Computed values

crystal; space group; case; functional; remark; result; measured
Zr2HfN3; P2_1/m; -; WC; doubtful: it includes the strain energy of another functional's geometry; formation energy -2.2 eV per atom; -
VCoTe4; P2/m; -; r²SCAN+rVV10; -; "5p orbital population per Te atom (occupied states) 4.2; EF-referenced center of mass of the occupied Te 5p partial DOS -2.97 eV"; -
Sn3MnBa4O12; Im-3m; at T = 600 K; r²SCAN+U; -; "50% thermal conductivity accumulation frequency at 100 nm grain size 81 cm^-1; 90% thermal conductivity accumulation frequency at 100 nm grain size 266 cm^-1"; -
CdZr4P6O24; R-3; -; DFT-r2SCAN; -; "strongest infrared line wavenumber 949 cm^-1; intensity of the strongest infrared line 9594 km/mol; total IR intensity 41610 km/mol; highest polar longitudinal optical phonon frequency 1266 cm^-1"; -
Mn2AlN; P63/mmc; double counting: fixed, bands: pbesol, kelvin: 600; PBEsol+DMFT at 600 K with a fixed double counting, paramagnetic; -; "DMFT gap in the paramagnetic phase 0.0 eV; long-time local moment from DMFT 2.41 Bohr magnetons; maximum DMFT instantaneous local moment √⟨m_z²⟩ 2.94 Bohr magnetons"; -
AuRh4Ca2Sb3; P-4m2; -; DFT-r2SCAN; -; volume 21 Å³/atom; -
Pb2HfBaO6; F-43m; -; r²SCAN+rVV10; doubtful; harmonic mean of the directional hole effective masses 1.792 m₀; -
SrNiC2O6; R-3; -; r²SCAN+U; -; maximum integrated spin magnetization within an atomic sphere 1.73 Bohr magnetons; -
Ni3B on H-terminated diamond(111); -; -; r²SCAN with HSE06 band edges; this method failed its lab check; "n-type Schottky barrier 4.05 eV; p-type Schottky barrier 1.25 eV"; -
gadolinium oxynitrate; Aem2; -; r²SCAN+rVV10; -; net spin moment 0.0 Bohr magnetons per atom; -
PtLu; Pnma; -; DFT-r2SCAN; -; "mean Bader charge on lutetium atoms 1.70 e; mean Bader charge on platinum atoms -1.70 e"; -
TlCuScSe3; P21/m; -; r²SCAN+rVV10; -; "ε2^inter(3 eV) 5.6; ε2^inter(5 eV) 9.4"; -
Pd3AuSn2; P-3m1; -; DFT-r2SCAN; -; "elastic constant C11 183 GPa; elastic constant C12 142 GPa; elastic constant C13 105 GPa; elastic constant C33 180 GPa; elastic constant C44 18.0 GPa; elastic constant C14 8.9 GPa"; -
MoPdSr2O6; C2/m; -; DFT-r2SCAN; -; "energy above hull (E_hull) 103 meV atom⁻¹; E_coh 5.35 eV per atom; density 5.79 g/cm³"; -
C9H13FN6O3; P-1; -; r²SCAN+rVV10; -; "elastic constant C24 6.2 GPa; elastic constant C25 0.5 GPa; elastic constant C26 7.1 GPa; elastic constant C34 20.7 GPa; elastic constant C35 -7.1 GPa; elastic constant C36 -4.3 GPa"; -
Sn2MnF6; C2/c; -; r²SCAN+U; -; "electron effective mass at 12° from the normal to the bc plane 0.73 m₀; electron effective mass me* at 12° from c 0.89 m₀; electron effective mass along the b axis 0.95 m₀"; -
chalcopyrite-type CuPN2; -; at T = 300 K; DFT-r2SCAN; -; "cutoff frequency for 50% of the phonon heat transport 51 cm^-1; cutoff frequency for 90% of the phonon heat transport 276 cm^-1"; -
CoRb3O2; Pnma; -; DFT-r2SCAN; -; volume 24 Å³/atom; volume 24.55 Å³/atom (diffraction)
LaPt2GaGe; P4/nmm; -; DFT-r2SCAN; -; "unscreened free-carrier plasma energy ħω_p 4.53 eV; smallest principal Drude plasma energy ħω_p 2.91 eV; energy of the lowest-lying plasmon 14.15 eV; localised surface plasmon Q factor (−ε1/ε2) for 633 nm light 0.16; solar absorptance αs (opaque) 41 %; visible light transmittance of a 10 nm film 38 %"; -
Sc7NiCl12; R-3; -; DFT-r2SCAN; -; "bulk/shear modulus ratio 1.49; vl 4.55 km s⁻¹; shear wave velocity 2.71 km s⁻¹; mean sound velocity vm 3.00 km s⁻¹; T_Debye 313 K; minimal lattice thermal conductivity (k_min) 0.68 W m-1 K-1"; -
F-43m BeTe(110) on Fd-3m Ge(110), fit 2; -; -; r²SCAN+rVV10; -; "work of separation per unit interface area 1.10 J/m2; min. cross-interface atomic distance 2.27 Å; interfacial dipole step Δ_dip -0.16 eV"; -
C10H8Br2Fe; P2_1; -; r²SCAN+rVV10; -; "rate of change of the band gap with pressure 6.6 meV/GPa; calculated ∂Eg/∂(ln V) -0.08 eV; calculated change in the smallest direct energy gap per unit volumetric strain -0.28 eV; K 11.5 GPa"; -
fergusonite thulium orthoniobate; -; -; r²SCAN shifted to the HSE06 gap; -; "b-axis refractive index at 589 nm 2.09; refractive index at 589 nm nearly normal to the bc plane 2.13; refractive index (589 nm, 8° from c) 2.22"; -
MoTiS2Te2; P3m1; -; TM; -; N(E) within ~0.2 eV of EF 0.344 states/eV per atom; -